DFT results

crystal & space group & system & theory & remark & volume [Å³ per atom] & experiment \\
\hline
Br6 Po1 Ru1 & P-31m & - & r2SCAN+rVV10 & - & 30.8 & - \\
C$_{19}$H$_{16}$O & Cc & - & r2SCAN+rVV10 & - & 9.4 & - \\
VNi6Al & Fm-3m & - & r2SCAN+rVV10 & - & 10.8 & - \\
As4 Cd1 In4 Se1 & R3m & - & r2SCANh & - & 28.3 & - \\
C$_{12}$H$_{19}$CuN$_{5}$O$_{2}$S & P-1 & - & r2SCAN+rVV10 & - & 9.0 & - \\
Al2 Ru3 W1 & P4/mmm & under biaxial strain of +2% in the (100) plane & HISS & - & 13.9 & - \\
NiAs-type RhBi & P63/mmc & - & r2SCAN+rVV10 & - & 20.7 & volume 20.55 Å³/atom (diffraction) \\
MnCrS4 & P-6m2 & 1 + 1 superlattice & r2SCAN+D3(BJ) & doubtful & 16.7 & - \\
CsZnI3 & C2/m & - & LDA & - & 38.5 & - \\
F6 K1 V1 & R-3 & - & r²SCAN & - & 13.9 & - \\
Ba1 Cu2 K1 S6 Ti2 & Amm2 & - & r²SCAN & - & 20.1 & - \\
Rh1 V1 & P4/mmm & - & r²SCAN & - & 13.4 & volume 13.58 Å³/atom (diffraction) \\